Computed values

With PBEsol, we obtain for In2Al2P3Sb (Cm) a calculated min. direct gap of 0.352 eV.
With r2SCAN, we obtain for the (110) surface of half-Heusler TbNiSb (F-43m) (ending in TbNiSb over TbNiSb) (remark: 4f levels left out) a half the trace of the surface stress tensor (tensile positive) of 1.1 N/m.
With r2SCAN, we obtain for LaNiRhSi2 (I-4m2) a ρ × λ (worst axis) of 16.2 ×10⁻¹⁶ Ω m² and a charge-current spin polarization Pj of 25 %.
With r2SCAN+rVV10, we obtain for iridium tetrafluoride (P2_1/c) an exfoliation energy of 22.8 meV/Å², an E_exf of 59 meV/atom and a monolayer ionization potential of 8.23 eV.
Calculations on Ca3YPd4 (P4/mmm) with r2SCAN yield a mass density of 6.10 g/cc, a formation energy ΔEcp relative to the most competing phases of 2 meV/atom, a cohesive energy of the solid of 4.08 eV atom⁻¹ and a N(EF) of 0.33 per eV per atom.
Calculations on holes in BaSrInNbO6 (F-43m) with HSE06 + spin-orbit coupling yield a Seebeck coefficient at 600 K and a carrier concentration of 1e+18 cm⁻³ of 817 μV/K, a Seebeck coefficient at 600 K and a carrier concentration of 1e+19 cm⁻³ of 618 μV/K, a Seebeck coefficient at 600 K and a carrier concentration of 1e+20 cm⁻³ of 420 μV/K and a Seebeck coefficient at 600 K and a carrier concentration of 1e+21 cm⁻³ of 226 μV/K.
Experiment gives Bi2Se3 (trigonal layered, R-3m) a band gap of 0.2 eV (optical measurement). Calculations on orthorhombic bismuth selenide (Pnma) with HSE06 yield a calculated energy band gap of 1.51 eV.
With r2SCAN+rVV10 and r2SCAN, we obtain for AgGaSnSe4 (I-4) a Froehlich coupling parameter of the electron polaron of 0.369, a binding energy of the electron polaron of 8.3 meV, an electron effective mass including polaronic renormalisation of 0.17 m₀, a dimensionless Fröhlich hole–phonon coupling constant of 0.695, a polaron binding energy for holes of 16 meV and a polaron-renormalized hole effective mass of 0.72 m₀.
With r2SCAN, we obtain for NiVSe2 (P2_1/m) an absolute value of the nuclear quadrupole coupling constant of vanadium of 2.15 MHz and a highest-frequency V NQR line of 0.443 MHz.
With r2SCAN, we obtain for BaAgZn3 (Fmm2) an average QTAIM charge of Ba of 1.24 e, an average QTAIM charge of Ag of -0.65 e and an average QTAIM charge of Zn of -0.20 e.
With HSE06, we obtain for Rb6(AsF6)F6 (R-3) a calculated band gap in one spin channel of 6.75 eV.
Calculations on the (110) strontium pyroniobate surface (C2/m) (5.6-Å-thick slab) with rMS-RPBEl yield a surface electron affinity (EA) of 1.75 eV.
Calculations on a N atom occupying an O lattice site (N_{O}) in K3VO3S (P2_1/m) (2e site, x = 0.69, y = 0.25, z = 0.52, in the growth limit that most favours the defect) with r2SCAN with HSE06 band edges (remark: further charges may be stable) yield an E_form (EF at midgap) of 2.16 eV.
With r2SCAN with HSE06 band edges, we obtain for Zr on amorphous HfO2 (remark: a learned potential made the glass; doubtful) a p-SBH of 4.37 eV.
Calculations on PtRh2Se5 (R-3m) with r2SCAN+rVV10 yield a mass density of 8.10 g/cc, a formation energy ΔEcp relative to the most competing phases of 231 meV/atom, a cohesive energy of the solid of 4.17 eV atom⁻¹ and a N(EF) of 0.50 per eV per atom.
Calculations on CaY4Mg5 (P4/mmm) with r2SCAN yield a N_3d(EF) of Ca in states/(eV·Ca atom) of 0.76 and a N_4d(EF) of Y in states/(eV·Y atom) of 1.28.
With r2SCAN+rVV10, we obtain for orthorhombic ZrPtGe(001) deposited on rhombohedral InSe(0001) a shortest interfacial contact distance of 2.50 Å and an interfacial dipole of 0.11 eV.
With r2SCAN, we obtain for Sr2Mg2Au (C2/c) a formation enthalpy of -0.34 eV atom⁻¹.
Calculations on CuCrHfS4 (Imma) with r2SCAN yield a critical temperature for antiferromagnetic order of 70 K, a mean-field ordering temperature of 103 K, a TCW of -2.7 K, a spin-wave bandwidth of 31 meV, a largest spin-wave velocity of 6.9 km s⁻¹ and a spin-wave velocity along the slowest direction of 4.3 km s⁻¹.
Calculations on Ni5O8 (R-3m) (temp. 600 K) with r2SCAN+U yield a lattice thermal conductivity (kL) of 13 W/(m·K), a kL (no isotope scattering) of 14 W/(m·K), a phonon thermal conductivity κph in grains of size 100 nm of 9.3 W/(m·K), a thermal diffusivity due to phonons of 3.6 mm²/s, a constant-volume heat capacity of 3.66 MJ/(m³ K) and an anharmonic phonon linewidth as a percentage of phonon frequency (weighted by heat capacity) of 1.5.
Calculations on VZn3 on β-Ga2O3(100) with r2SCAN yield an interfacial energy γ of 0.63 J/m^2.
Calculations on a cubic HoTl(110) contact to orthorhombic AlGaN2(100) [wurtzite (11-20)], fit 2 with r2SCAN+rVV10 with HSE06 band edges (remark: this method failed a lab check: a barrier's change between two metals on one substrate; 4f levels left out) yield an n-SBH of 1.82 eV and a p-SBH of 2.56 eV.
Calculations on hexagonal close-packed ruthenium (uniaxial [11-20] strain of +1.5%) with r2SCAN yield a density of states within about 0.2 eV of the Fermi energy of 0.791 states/eV per atom, a mean Fermi velocity ⟨vF⟩ of 6.617 10⁵ m/s, an E(ε) − E(0) of 4.629 meV/atom and a uniaxial stress σ (positive in tension) of 7.365 GPa.
Calculations on N_Si substitutional impurity at the MoSi2(001)∥Si(110) interface (1.59·10¹⁴ at./cm²) with r2SCAN (remark: another sort of site lies lower; a lone dopant may differ; an idealized interface; this method failed its lab check) yield an n-type Schottky barrier height of 0.59 eV and a barrier height for hole injection from the contact of 0.19 eV.